## orthorhombic Ca3 P2 (Pnma, no. 62)
r2SCAN meta-GGA results
atomic volume: 25 Å^3/atom

## anatase-type SnO₂
BLYP results
atomic volume: 15 Å^3/atom
experimental value: SnO2 (P42/mnm): volume 11.92 Å³/atom (diffraction)

## tetragonal Ag2 Al1 B1 S4 (I4̄2m, no. 121)
r2SCAN meta-GGA results
atomic volume: 19 Å^3/atom

## rhombohedral Al2 Co1 Mn1 Pt4 (R3̄m, no. 166)
DFT (PBEsol) results
atomic volume: 14 Å^3/atom

## trigonal Ac1 Cs1 Mo2 O8 (P3̄m1, no. 164)
HSE06 hybrid DFT results
atomic volume: 24 Å^3/atom

## rhombohedral Li1 N3 (R3̄m, no. 166)
DFT (PBEsol) results
atomic volume: 11 Å^3/atom

## triclinic Pb₂(OH)Cl₃·4H₂O (P1, no. 1), no spin
r²SCAN+rVV10 results
atomic volume: 14 Å^3/atom

## hexagonal Nb1 Os3 (P6₃/mmc, no. 194)
r2SCAN meta-GGA results
atomic volume: 15 Å^3/atom

## hexagonal Ca1 Cu1 Si1 (P6₃/mmc, no. 194)
DFT (PBE) results
atomic volume: 20 Å^3/atom

## hexagonal Pd1 Sn1 Y1 (P6̄m2, no. 187)
r2SCAN meta-GGA results
atomic volume: 22 Å^3/atom

## hexagonal Ag1 Ba1 P1 (P6₃/mmc, no. 194)
DFT (PBE) results
atomic volume: 26 Å^3/atom
experimental value: volume 25.76 Å³/atom (diffraction)

## wurtzite BeO (P63mc)
rSCAN results
atomic volume: 7 Å^3/atom
experimental value: volume 6.90 Å³/atom (diffraction)

## rhombohedral Bi1 Lu3 O6 (R3̄, no. 148)
r2SCAN meta-GGA results
atomic volume: 15 Å^3/atom

## Ti2In5 (Cmmm)
r2SCAN meta-GGA results
atomic volume: 22 Å^3/atom

## tetragonal CsReO₄ (I4₁/a, no. 88)
r2SCAN meta-GGA results
atomic volume: 21 Å^3/atom

## monoclinic Bi2 O4 Sr1 (C2/m, no. 12)
r²SCAN+rVV10 results
atomic volume: 18 Å^3/atom

## Mo₂Ni₃Si Laves phase
r2SCAN meta-GGA results
atomic volume: 12 Å^3/atom

## cubic P16 Th12 Y3 (Im3̄m, no. 229)
r2SCAN meta-GGA results
atomic volume: 26 Å^3/atom

## rhombohedral Cu1 Li3 (R3̄m, no. 166)
r2SCAN meta-GGA results
atomic volume: 15 Å^3/atom

## rhombohedral Al3 As4 B1 (R3m, no. 160)
DFT (PBEsol) results
atomic volume: 21 Å^3/atom

## palmierite-type Ba3Nb2O8 (R-3m)
r2SCAN meta-GGA results
atomic volume: 17 Å^3/atom
experimental value: volume 17.29 Å³/atom (diffraction)

## monoclinic Lu1 N6 Sc1 W2 (Pc, no. 7)
r2SCAN meta-GGA results
atomic volume: 11 Å^3/atom

## CsBrCl2 (Pa-3)
r2SCAN meta-GGA results
atomic volume: 39 Å^3/atom

## tetragonal C2 Ti1 V1 (P4/mmm, no. 123)
r2SCAN meta-GGA results
atomic volume: 9 Å^3/atom

## Ti2W2Al2C5 (P-6m2)
DFT (PBEsol) results
atomic volume: 11 Å^3/atom

## tetragonal Fe2 La1 P2 (I4/mmm, no. 139)
DFT (PBEsol) results
atomic volume: 15 Å^3/atom

## tetragonal Tc3 Ti1 (I4/mmm, no. 139)
r2SCAN meta-GGA results
atomic volume: 15 Å^3/atom

## orthorhombic C4 Sc3 Zn1 (Immm, no. 71)
DFT (PBE) results
atomic volume: 12 Å^3/atom

## tetragonal Au4 In4 K1 (P4₂/nmc, no. 137)
r²SCAN+rVV10 results
atomic volume: 24 Å^3/atom

## trigonal Fe3 Ta1 (P3m1, no. 156)
r2SCAN meta-GGA results
atomic volume: 13 Å^3/atom

## rhombohedral C2 Hf1 Si1 (R3m, no. 160)
MACE-MPA-0 (machine-learned potential) results
atomic volume: 13 Å^3/atom

## tetragonal Al1 Ge1 Na1 (P4/nmm, no. 129)
r2SCAN meta-GGA results
atomic volume: 21 Å^3/atom
experimental value: volume 21.46 Å³/atom (diffraction)